First-principles data

DFT-r2SCAN run on Sc3Zn2 in No. 123 finished: unscreened Drude plasma energy = 3.43 eV, smallest principal Drude plasma energy ħω_p = 2.33 eV, lowest bulk plasmon energy = 13.28 eV, solar absorptance αs (opaque) = 48 %, luminous transmittance of a 10 nm thick film = 31 %, spectral width of the hyperbolic regime = 0.00 eV
DFT-r2SCAN run on NaMgBO3 in No. 15 finished: elastic constant C46 = -16.4 GPa
r²SCAN+U run on NiSn(BO3)2 in No. 148 finished: vib. free energy (50 K) = 102 meV/atom, vib. free energy (100 K) = 101 meV/atom, vib. free energy (200 K) = 96 meV/atom, vib. free energy (298 K) = 85 meV/atom, vib. free energy (600 K) = 21 meV/atom, vib. free energy (1000 K) = -113 meV/atom
r²SCAN+rVV10 with HSE06 band edges run on ScPd3 (110) (Pm-3m)/BaTiO3 (11-20) (R3m) (remark: this method failed a lab check: a barrier's change between two metals on one substrate) finished: n-type SBH = 0.25 eV, p-type SBH = 3.42 eV
DFT-HSE06 run on ZnGaAlF6 in P312 finished: calculated Eg (direct) = 5.72 eV, bandgap calculated with spin–orbit coupling (SOC) = 5.53 eV
r²SCAN+rVV10 with HSE06 band edges run on BaS3 in No. 113, hydrogen interstitial finished: E_ZPL (electron capture, initial charge 0) = 1.39 eV, lattice relaxation energy for electron capture by the 0 charge state = 0.75 eV, PL peak position for radiative electron capture by the 0 charge state = 0.64 eV, emission linewidth at 300 K for electron capture by the 0 charge state = 0.49 eV
r²SCAN+SOC run on SiB in R3m finished: average volume per atom = 10.2 Å^3/atom
DFT-r2SCAN run on Zr3SnO8 in No. 215 finished: self-trapped electron level depth = 1.26 eV, self-trapping energy of the electron polaron = 0.48 eV, small electron polaron binding energy on a metal or metalloid site = 0.48 eV
DFT-r2SCAN run on La3Ag2Au4 in No. 12 finished: unscreened Drude plasma energy = 4.25 eV, smallest principal Drude plasma energy ħω_p = 3.66 eV, lowest bulk plasmon energy = 11.13 eV, plasmonic FOM (−Re ε/Im ε) at 633 nm = 0.95, solar absorptance αs (opaque) = 36 %, luminous transmittance of a 10 nm thick film = 43 %
DFT-r2SCAN run on Nb2CrFe in No. 225 finished: relative change in magnetic moment per unit volumetric strain, (dM/M)/(dV/V) = 4.49, incompressibility K = 198 GPa
PBEsol+SOC run on LiPr2O3H in No. 71 finished: density of states within about 0.2 eV of the Fermi energy = 2.046 states/eV per atom, maximum local spin moment = 1.828 μ_B, magnitude of the largest atomic orbital magnetic moment = 1.665 μ_B
r²SCAN+rVV10 run on Ba8Rh3S in No. 166 finished: density of electronic states at εF = 0.53 per eV per atom
r²SCAN+rVV10 run on InGaS in P3m1 finished: density = 5.58 g/cc, E_compound − E_competing phases = 198 meV/atom, cohesive energy = 3.24 eV per atom, density of states at the Fermi energy = 0.28 per eV per atom
r²SCAN+rVV10 run on Li2BiSbTe4 in No. 10 finished: hole effective mass along c = 0.57 m_e, hole effective mass along [010] = 0.62 m_e, hole effective mass perpendicular to the bc plane = 0.69 m_e
DFT-r2SCAN run on NaH2I in No. 59 (remark: without LO-TO splitting) finished: highest optical phonon frequency at Γ = 4429 cm-1
DFT-r2SCAN run on Sr2Ag(PO4)2 in No. 12 finished: hole effective mass along [010] = 1.5 m_e, hole band mass in a direction inclined at 5° to [100] = 3.5 m_e, mh* (5° from c*) = 35 m_e
r²SCAN with spin–orbit coupling run on LiHfF5 in No. 15 finished: r2SCAN Eg w/ SOC = 7.61 eV
DD-RSH-CAM run on wurtzite ZnO in P63mc, La on Zn's site (remark: further charges may be stable) finished: transition level ε(+/0) measured from the VBM = 3.89 eV, donor ionization energy (+/0) = 0.03 eV
PBE+D3 run on AgAuTe4 in P2/c finished: average volume per atom = 27.0 Å^3/atom; vs measured: volume = 27.81 Å³/atom (diffraction)
r²SCAN+rVV10 shifted to the HSE06 gap run on Ba2HOAt in No. 12 finished: static refractive index n(0) = 2.00, optical permittivity ε_opt = 3.99, optical constant n at 589 nm = 2.06, long-wavelength Δn = 0.036, Δn at 589 nm = 0.041, Abbe value = 21
DSH+SOC run on Ba2AuO2Cl in R-3m, -1% biaxial strain in the (11-20) plane finished: calculated minimum direct band gap = 4.951 eV
DFT-r2SCAN run on Zr5Co2Pd in No. 140 finished: net magnetization = 0.00 μB/atom
DFT-r2SCAN run on zinc-blende BeTe, at 300 K finished: phonon frequency below which 50% of the heat is carried = 87 cm-1, phonon frequency below which 90% of the heat is carried = 125 cm-1
DFT-HSE06 run on amorphous Mg48Si37Ta15 oxide (remark: a learned potential made the glass) finished: calculated Eg (with band tails) = 5.238 eV
DFT-HSE06 run on Rb2VPoSe2 in No. 12 finished: calculated Eg (direct) = 1.81 eV, bandgap calculated with spin–orbit coupling (SOC) = 1.59 eV
DFT-HSE06 run on Rb2HgO2 in No. 139 finished: calculated Eg (direct) = 3.65 eV, bandgap calculated with spin–orbit coupling (SOC) = 3.45 eV, calculated lowest direct energy gap with spin–orbit effects = 3.63 eV
DFT-r2SCAN run on Mn2ZnGe in P4/mmm finished: relative change in magnetic moment per unit volumetric strain, (dM/M)/(dV/V) = 0.74, incompressibility K = 95.6 GPa
DFT-r2SCAN run on Fe3Rh4Sn in No. 123 finished: formation energy from the elements = -0.28 eV per atom
r²SCAN+rVV10 run on C8H4N16O2 in No. 14 finished: Vzz at the O nucleus = 19.6 ×10²¹ V/m², asymmetry parameter of the electric field gradient at O = 0.44, magnitude of the O quadrupole coupling constant = 12.1 MHz, highest ν_NQR(O) = 3.51 MHz
r²SCAN+U run on Ba2La2Cu2Ti2O11 in No. 123 finished: Cu 3d electron count per atom (filled states) = 9.2, occupied Cu 3d band center relative to the valence band maximum = -3.60 eV, Ti 3d electron count per atom (filled states) = 1.9, occupied Ti 3d band center relative to the valence band maximum = -3.60 eV, O 2p electron count per atom (filled states) = 5.0, occupied O 2p band center relative to the valence band maximum = -2.45 eV
DFT-r2SCAN run on TiNb4Sn in No. 65 finished: relative change in magnetic moment per unit volumetric strain, (dM/M)/(dV/V) = 4.02, incompressibility K = 156 GPa
DFT-r2SCAN run on ordered ZnSe0.2S0.8 in No. 119, at 300 K finished: phonon frequency below which 50% of the heat is carried for a grain size of 100 nm = 67 cm-1, phonon frequency below which 90% of the heat is carried for a grain size of 100 nm = 135 cm-1